At the hybrid DFT (HSE06) level, the (100) face of Mg$_3$HgS$_4$ (Pmn2$_1$) (Mg$_2$S$_2$ termination above MgHgS$_2$, from the bulk band edges) shows a surface electron affinity (EA) of 3.7 eV. According to r2SCAN+rVV10, RbInAl$_2$Cl$_8$ (R$\bar{3}$) has an average electron effective mass of 0.76 m_0. At the DFT (r2SCAN) level, the (20$\bar{1}$) face of Sr$_2$Cu$_2$ZrSe$_5$ (C2/m) (half a layer of ZrSe$_2$ termination above Cu) shows a mean of the two principal surface stresses (tension positive) of -0.5 N/m. Experiment gives Ti2N (P42/mnm) a volume of 12.37 Å³/atom (diffraction). At the DFT-PBEsol level, ε-Ti$_2$N shows a V/N of 12 Å³ per atom. According to r2SCAN+rVV10, C$_{12}$H$_{28}$Cl$_2$CuN$_4$O$_{10}$ (P$\bar{1}$) has a convex hull distance ΔE$_{hull}$ of 443 meV per atom, a cohesive energy E$_c$ of 4.01 eV/atom and a density ρ of 1.89 g/cm³. As measured, Zn0.8Mg0.2O (alloy, Fm-3m) has a smallest direct gap of 4.73 eV (film, abstract says band gap). At the hybrid DFT (HSE06) level, MgZn$_4$O$_5$ (I$\bar{4}$) shows a calculated minimum direct band gap of 2.93 eV. In the lab, YRu3B2 (P6/mmm) shows a volume of 13.13 Å³/atom (diffraction). According to DFT (r2SCAN), YRu3B2 (P6/mmm) has a V/N of 13 Å³ per atom. At the DFT (r2SCAN) level, LaFeNi$_2$ (R$\bar{3}$m) shows an imaginary dielectric function ε$_2$ (interband only) at 3 eV of 14 and an imaginary dielectric function ε$_2$ (interband only) at 5 eV of 5.8. According to DFT-PBEsol, Ca$_2$FeNi$_3$P$_4$ (P$\bar{4}$m2) (remark: not the ground state) has a near-Fermi-level density of states (DOS, window half-width ≈ 0.2 eV) of 0.578 states/eV per atom, a spin polarization near E$_F$ of 14.06 % and a largest local spin magnetic moment μ$_{spin}$ of 1.176 μ_B. At the DFT (r2SCAN) level, FeCu2Al4 (R-3m) shows a modulus of rigidity of 84.2 GPa, an E of 205 GPa, a Poisson's ratio of 0.22, a density ρ of 4.99 g/cm³, a B of 120 GPa and a universal elastic anisotropy index of 0.26. At the DFT (LDA) level, Cu$_4$I$_3$Cl (P$\bar{4}$3m) (-1.5% biaxial strain in (001), no Poisson relaxation) shows a calculated E$_g$^dir of 0.821 eV. According to DFT (r2SCAN), SrHgZnF$_6$ (P$\bar{3}$1c) has a V$_{zz}$(Sr) of 0.26 ×10²¹ V/m², a η$_Q$(Sr) of 0.00, a magnitude of C$_Q$(Sr) of 1.93 MHz, a highest NQR transition frequency for Sr of 0.321 MHz, a V$_{zz}$(Zn) of 0.71 ×10²¹ V/m² and a η$_Q$(Zn) of 0.00. At the rev-vdW-DF2 level, a neutral Ca-on-Sr antisite defect (Ca$_\text{Sr}$) in SrCa$_2$LaIr (P4/mmm) (pure-element reservoirs, 30-atom supercell) (remark: doubtful: it includes the strain energy of another functional's geometry) shows an E$_f$ of 0.1 eV. At the DFT (r2SCAN) level, Lu incorporated on the Ta site (Lu$_\text{Ta}$) in melt-quenched amorphous Ta$_2$O$_5$ (site-to-site average) (remark: the same calculation in HSE06 failed its lab check; a learned potential made the glass) shows a (0/-1) charge transition level above the VBM of 1.34 eV, a (-1/-2) charge transition level above the VBM of 0.75 eV and a (0/-2) charge transition level above the VBM of 1.04 eV. According to DFT (r2SCAN), Ba$_2$Mg$_4$Sn$_3$Bi (P$\bar{4}$m2) has a stiffness coefficient c$_{11}$ of 68.9 GPa, a stiffness coefficient c$_{12}$ of 26.0 GPa, a stiffness coefficient c$_{13}$ of 24.8 GPa, a stiffness coefficient c$_{33}$ of 71.2 GPa, a stiffness coefficient c$_{44}$ of 27.9 GPa and a stiffness coefficient c$_{66}$ of 20.5 GPa. At the r2SCAN+rVV10 level, C$_7$H$_5$N$_3$O (P2$_1$/c) shows a V$_{zz}$(O) of 19.4 ×10²¹ V/m², a η$_Q$(O) of 0.16, a magnitude of C$_Q$(O) of 12.0 MHz and a highest NQR transition frequency for O of 3.58 MHz.